Calculated properties

When orthorhombic WNi2Rh3 (Cmmm) is calculated with DFT-r2SCAN, the field gradient Vzz (W) is 3.53 ×10²¹ V/m², the field gradient's asymmetry (W) is 0.84, the field gradient Vzz (Ni) is -0.18 ×10²¹ V/m², the field gradient's asymmetry (Ni) is 0.66, the quadrupole coupling size (Ni) is 0.704 MHz and the highest NQR line (Ni) is 0.377 MHz.

When monoclinic Sn2Se3 (C2/m) is calculated with r2SCAN+rVV10, the volume is 26.9 Å³ per atom.

When gallium-tellurium-sulfur glass (29 at.% Ga, 59 at.% Te and 12 at.% S) is calculated with r2SCAN with HSE06's shift (remark: a learned potential made the glass), the refractive index at 1550 nm is 3.809.

We ran DFT-r2SCAN on monoclinic SrPdGa (P2_1/c) and found that its colour CIELAB (L*) is 80, its colour CIELAB (a*) is 3, its colour CIELAB (b*) is 6 and its colour CIELAB (C*) is 7.

We ran DFT-r2SCAN on rhombohedral Cs2LiGa3F12 (R-3m) and found that its electron mass (in the ab plane) is 0.55 m_e and its electron mass (along c) is 0.60 m_e.

We ran G0W0@r2SCAN (with r2SCAN's spin-orbit coupling added) on triclinic ordered Zn2In1.5Al1.5SbN6 (P1) and found that its calculated least direct gap by G0W0 with spin-orbit coupling is 2.07 eV and its calculated excess of the least direct gap over the band gap by G0W0 with spin-orbit coupling is 0.00 eV.

When Cs3MnCl5 (I4/mcm) is calculated with r2SCAN+U+rVV10, the mean Bader charge (Cs) is 0.86 e, the mean Bader charge (Mn) is 1.38 e and the mean Bader charge (Cl) is -0.80 e.

We ran DFT-r2SCAN on rhombohedral CaMgAg4Zn2 (R-3m) and found that its quadrupole coupling size (Mg) is 0.491 MHz, its highest NQR line (Mg) is 0.147 MHz, its field gradient Vzz (Zn) is 3.03 ×10²¹ V/m², its field gradient's asymmetry (Zn) is 0.00, its quadrupole coupling size (Zn) is 8.94 MHz and its highest NQR line (Zn) is 2.68 MHz.

When orthorhombic CsSiB3O7 (Pna2_1) is calculated with DFT-r2SCAN (remark: signs depend on the cell's orientation), the electrons' part of the Pockels coefficient (r33) is -0.52 pm/V, the electrons' part of the Pockels coefficient (r23) is 0.41 pm/V, the electrons' part of the Pockels coefficient (r42) is 0.40 pm/V, the electrons' part of the Pockels coefficient (r51) is 0.15 pm/V and the electrons' part of the Pockels coefficient (r13) is 0.16 pm/V.

We ran DFT-HSE06 on Zn on P's site in NaZnP (P4/nmm) and found that its transition level above valence band (+2/+1) is 0.05 eV, its transition level below conduction band (+2/+1) is 1.71 eV, its transition level above valence band (+1/0) is 0.51 eV, its transition level below conduction band (+1/0) is 1.25 eV, its transition level above valence band (0/-1) is 1.06 eV and its transition level below conduction band (0/-1) is 0.71 eV.

When orthorhombic Hg3Zn2Al (Cmmm) is calculated with DFT-r2SCAN, the lowest optical phonon at the zone centre (negative if imaginary) is 21.77 cm⁻¹.

We ran r2SCAN+rVV10 shifted to the HSE06 gap on triclinic C14H15ClN2O (P-1) and found that its refractive index at 589 nm (at 15° from a) is 1.59, its refractive index at 589 nm (at 18° from b) is 2.18 and its refractive index at 589 nm (at 28° from c) is 2.23.

We ran HSE06+BSE on cubic ordered Sc0.25Al0.75N (P-43m) and found that its binding energy of the lowest direct exciton is 0.365 eV and its refractive index at 589 nm with excitons is 2.372.

When n-type carriers in double perovskite Cs2NaErCl6 is calculated with DFT-HSE06, the Seebeck coefficient at 300 K (doping 1e+18 per cm³) is -638 μV/K, the Seebeck coefficient at 300 K (doping 1e+19 per cm³) is -441 μV/K, the Seebeck coefficient at 300 K (doping 1e+20 per cm³) is -248 μV/K and the Seebeck coefficient at 300 K (doping 1e+21 per cm³) is -94 μV/K.

When tetragonal ZrVSn (I4/mmm) is calculated with DFT-r2SCAN (remark: The state that began with all its spins parallel has lost its moments, and lies 192 meV per spin above this order in r2SCAN, which is far less than parallel spins do in the model. So its spins don't follow the model, and none of these values can be relied on), the Neel temperature is 745 K, the mean field temperature is 1440 K, the Curie Weiss temperature is -1950 K, the magnon bandwidth is 437 meV and the fastest magnon speed is 130 km/s.

When monoclinic Co2Pt2Ni3 (C2/m) (+0.8% uniaxial strain along [010]) is calculated with DFT-r2SCAN, the magnetic moment is 1.00 μB per atom.

We ran r2SCAN+rVV10 with HSE06 band edges on P42/mnm MgF2(101) on P-3m1 Mg3Sb2(01-11), fit 2 and found that its valence offset (film less substrate) is -5.78 eV and its conduction offset (film less substrate) is 3.33 eV.

We ran r2SCAN with HSE06 band edges on Mg_Sc in monoclinic ScWN3 (P2_1/m) (in equilibrium with the phases into which the crystal would decompose) (remark: further charges may be stable) and found that its formation energy with Fermi level in mid gap is 1.83 eV.

We ran DFT-r2SCAN on orthorhombic Ca2PdPt2 (Immm) and found that its phonon energy below which half of the resistivity at 77 K lies is 9.6 meV.

When Fm-3m Al(100) on Fm-3m CaSe(100) is calculated with r2SCAN+rVV10, the shortest distance across is 2.76 Å and the interface dipole is 1.03 eV.

We ran DFT-r2SCAN on TiFe14Si (Cmmm) and found that its density is 7.52 g/cm³, its energy above competing phases is 34 meV/atom, its cohesive energy is 4.76 eV/atom and its states at Fermi level is 0.52 per eV per atom.

When hexagonal GdCuSi (P6_3/mmc) (-4.5% biaxial strain in the (10-10) plane, other dimensions held) is calculated with DFT-PBEsol, the magnetic moment is 2.36 μB per atom. Experiment gives unstrained GdCuSi (AlB2 type, P6/mmm) a saturation moment per atom of 2.3 μB.

When orthorhombic TaMoB3 (Cmcm) is calculated with DFT-r2SCAN, the reflectance (450 nm) is 53 %, the reflectance (550 nm) is 66 %, the reflectance (633 nm) is 69 % and the reflectance (650 nm) is 69 %.

When TaCo2 (Fd-3m) is calculated with DFT-r2SCAN (remark: doubtful), the volume is 12.8 Å³ per atom. In experiments on it, the volume is 12.59 Å³/atom (diffraction).